Simulation summary

formula & symmetry & experimental value & method & result \\
\hline
YFeScCrN$_4$ & Cmc2$_1$, #36 & - & r2SCAN meta-GGA & computed lowest direct bandgap 0.83 eV \\
RbAuI$_3$ & C2/m, #12 & band gap = 1.11 eV (distorted double perovskite, monoclinic, powder absorption spectroscopy) & HSE06 hybrid DFT & computed lowest direct bandgap 0.94 eV; bandgap calculated with spin–orbit coupling (SOC) 0.78 eV; computed direct band gap with SOC 0.91 eV \\